DFT results

| Formula | Symmetry | Case | Functional | Remark | Result | experimental value |
|---|---|---|---|---|---|---|
| lutetium copper arsenide (LuCuAs2) | P4/nmm | - | r2SCAN | metallic, and in good metals electrons carry most of the heat | electronic part of the thermal conductivity at 300 K derived from the electrical resistivity via the W–F law 32 W/m·K; bulk modulus divided by modulus of rigidity 2.05; P-wave velocity VP 4.26 km/s; transverse sound velocity 2.32 km/s; mean sound speed 2.59 km/s; Debye temp. 295 K; κ_min 0.72 W/m·K | Debye temperature 215 K (polycrystal, calorimetric, heat-pulse calorimetry) |
| As2O9Zr2 | Cmce | - | r2SCAN | - | r.m.s. amplitude of vibration of oxygen parallel to the a axis at 298 K 0.115 Å; u_rms(O) along b at 298 K 0.103 Å; root mean square atomic displacement (O, ∥ c, 298 K) 0.098 Å | - |
| C8H6CdCl2N4 | Cmcm | - | r2SCAN+rVV10 | - | ΔEf -0.08 eV/atom | - |
| K2SiO2(OH)2·5H2O | P21 | - | r2SCAN+rVV10 | - | hole mass along the a-axis 5.1 m0; hole effective mass along [010] 20 m0 | - |
| YSiGe | P6/mmm | 4 + 4 superlattice | HSE06 | - | calculated bandgap 0.00 eV | - |
| Ti-Cu-Rh compound Ti3CuRh2 | P4/mmm | - | PET-OMat-S (machine-learned potential) | doubtful: the cell is unstable against strain in DFT | C11 122.4 GPa; C12 200.4 GPa; C13 155.0 GPa; C33 164.7 GPa; C44 56.05 GPa | - |
| C10H10Cl2N2O4 | P21/c | - | r2SCAN+rVV10 | - | m* of holes at 2° from the a-axis 4.6 m0; hole effective mass along [010] 5.4 m0; hole mass 2° off the ab-plane normal 44 m0 | - |
| Mn-Au-Ag compound MnAuAg | I4mm | (110)-oriented surface, d_slab = 7.1 Å | HSEsol | - | work function 4.52 eV | - |
| Ti-Co-Cu compound Ti2CoCu | P4/mmm | - | r2SCAN+rVV10 | doubtful | volume per atom 13.8 A^3/atom | - |
| V-Mo-Cr compound V8MoCr2 | C2/m | - | r2SCAN | - | minimum V–Cr interatomic distance 2.50 Å; shortest V–V distance 2.50 Å; minimum V–Mo interatomic distance 2.59 Å | - |
| half-Heusler FeSbTi | - | - | r2SCAN+rVV10 | - | calculated bandgap 0.00 eV | - |
| samarium palladium arsenide (SmPdAs) | P63mc | electrons in the conduction band | r2SCAN + SOC | The undoped crystal's own electrons and holes change the coefficient by 10 μV/K or more up to 10²¹ per cm³ at 300 K, up to 10²¹ at 600 K and up to 10²¹ at 900 K, and the second set's often at heavier doping and lower temperature too. Those values hang on the overlap, and on giving electrons and holes the same relaxation time. r2SCAN can close a real gap. In the DFT code and without spin-orbit coupling, HSE06 gives these bands no gap | thermopower at 300 K for a doping level of 1e+18 cm⁻³ -13 μV K⁻¹; thermopower at 300 K for a doping level of 1e+19 cm⁻³ -13 μV K⁻¹; thermopower at 300 K for a doping level of 1e+20 cm⁻³ -17 μV K⁻¹; thermopower at 300 K for a doping level of 1e+21 cm⁻³ -36 μV K⁻¹ | - |
| iron cobalt palladium nitride (FeCo2PdN) | P4/mmm | strained +1.12% in shear between [110] and [001] | r2SCAN | - | lowest zone-center optical phonon frequency (negative if imaginary) 155.9 1/cm | - |
| lead hafnium titanium oxide (Pb4Hf3TiO12) | Pm | - | BEEF-vdW | - | calculated largest spacing between adjacent energy levels near the Fermi level 2.955 eV; calculated energy gap between occupied and unoccupied states 2.955 eV | - |
| ytterbium oxide bromide (YbOBr) | P4/nmm | temperature: 300 K | r2SCAN+rVV10 | - | 50% quantile of the κL-weighted phonon frequency distribution 75 1/cm; 90% quantile of the κL-weighted phonon frequency distribution 434 1/cm | - |
| Cu3V2O8 | P21/c | (010) surface, ending in O (out of CuO) over Cu (out of CuO), O, V, CuO4, V, O and CuO, from the bulk band edges | HSE06 | - | surface electron affinity χ 4.06 eV | - |